r2SCAN gives trigonal ScSr$_{2}$S$_{3}$ [P-3m1, No. 164] a bulk modulus of 67 GPa.
r2SCAN gives rhombohedral Rb$_{4}$V$_{6}$O$_{24}$Te$_{3}$ [R-3c, No. 167] a formation energy relative to the convex hull of 0.0 meV per atom, an atomisation energy per atom of 5.01 eV atom⁻¹, a volumetric mass density of 3.86 g/cm³ and a ΔH$_{f}$ (incl. SOC) of -2.142 eV atom⁻¹.
HSE06 predicts that the CuAl2-type NiTa$_{2}$ (100) surface [I4/mcm, No. 140] (6.2 Å thick film) has a WF of 3.47 eV.
r2SCAN+rVV10 gives Fr2CaSnCl6 [Fm-3m] an electric field gradient (EFG) V$_{zz}$ at francium nuclei of 0.00 ×10²¹ V/m², an electric field gradient (EFG) V$_{zz}$ at calcium nuclei of 0.00 ×10²¹ V/m², an electric field gradient (EFG) V$_{zz}$ at tin nuclei of 0.00 ×10²¹ V/m², an electric field gradient (EFG) V$_{zz}$ at chlorine nuclei of 6.01 ×10²¹ V/m², an asymmetry parameter η of the Cl EFG tensor of 0.00 and a modulus of the chlorine nuclear quadrupole coupling e²Qq/h of 11.9 MHz.
r2SCAN+rVV10 gives orthorhombic SnNi$_{2}$Dy$_{6}$ [Immm, No. 71] an elongation of the equilibrium crystal habit of 1.08, an equilibrium crystal shape (ECS) flatness of 1.014, a fraction of the Wulff shape covered by the predominant {hkl} family of 25 %, a weighted surface energy γ̄ (Wulff shape) of 1.29 J/m² and a degree of sphericity of the equilibrium crystal habit of 0.97.
r2SCAN predicts that monoclinic Cu$_{2}$PtNi$_{6}$ [C2/m, No. 12] has an electric field gradient (EFG) V$_{zz}$ at copper nuclei of 1.44 ×10²¹ V/m², an asymmetry parameter η of the Cu EFG tensor of 0.23, a modulus of the copper nuclear quadrupole coupling e²Qq/h of 7.64 MHz and a highest nuclear quadrupole resonance frequency of copper of 3.85 MHz.
r2SCAN+rVV10 gives orthorhombic Ca$_{3}$GeO(001) covered by monoclinic HfSe$_{3}$(001) a work of separation per unit area of 1.29 J/m² and a shortest interatomic distance across the interface of 2.93 Å.
SOGGA11 predicts that orthorhombic Zn$_{3}$VNb$_{2}$Ti$_{6}$ [Cmmm, No. 65] (-2.4% (001) biaxial strain) has a DOS within ~0.4 eV of E$_{F}$ of 1.345 states/eV per atom, a strain energy per atom of 7.484 meV per atom and an average in-plane stress (tensile positive) of -2.951 GPa.
r2SCAN predicts that orthorhombic Ag$_{3}$CuSr$_{2}$ [Fmmm, No. 69] has a real dielectric function ε$_{1}$(633 nm) of -7.3 and an imaginary relative permittivity (2nk) at 633 nm of 13.
r2SCAN+rVV10 with HSE06 band edges gives a tellurium antisite on the cadmium site in monoclinic CdMgTe$_{2}$ [Cm, No. 8] (2a site at x = 0.75, y = 0, z = 0.25, growth conditions giving the lowest defect formation energy) a formation energy for E$_{F}$ in the middle of the band gap of 1.75 eV.
r2SCAN+rVV10 predicts that B3 BeTe(110) covered by tetragonal MnF$_{2}$(110) has a work of separation per unit area of 1.13 J/m², a shortest interatomic distance across the interface of 1.50 Å and an interface dipole barrier of -0.366 eV.
HSE06 predicts that TlBiCoF6 [P3] has a computed bandgap of 4.76 eV.
r2SCAN+rVV10 predicts that orthorhombic CdBaS$_{2}$ [Pnma, No. 62] has a second-order elastic constant C$_{44}$ of 30.6 GPa, a second-order elastic constant C$_{55}$ of 13.3 GPa and a second-order elastic constant C$_{66}$ of 27.4 GPa.
r2SCAN+rVV10 predicts that rhombohedral Hf$_{3}$CrSe$_{8}$ [R-3m, No. 166] (T/K = 300) has a median group velocity of heat-carrying phonons along the direction of lowest thermal conductivity of 1.2 km/s and a κ-weighted median phonon lifetime for transport along the least conductive direction of 42 ps.
HSE06 gives orthorhombic AlGa$_{3}$Sb$_{4}$ [Amm2, No. 38] a computed E$_{g}$^dir of 0.903 eV.
In experiments on FeF3 (R-3c), the density is 3.52 g/cm³ (D0_12) and the bulk modulus is 14 GPa (time-of-flight neutron powder diffraction to 8.28 GPa). r2SCAN+U gives alpha-FeF$_{3}$ an elastic shear modulus of 37.4 GPa, a Young modulus of 74.6 GPa, a Poisson's ratio σ of 0.00, a volumetric mass density of 3.66 g/cm³, an inverse volume compressibility of 19.0 GPa and a universal anisotropy index (5G_V/G$_{R}$ + K$_{V}$/K$_{R}$ − 6) of 3.4.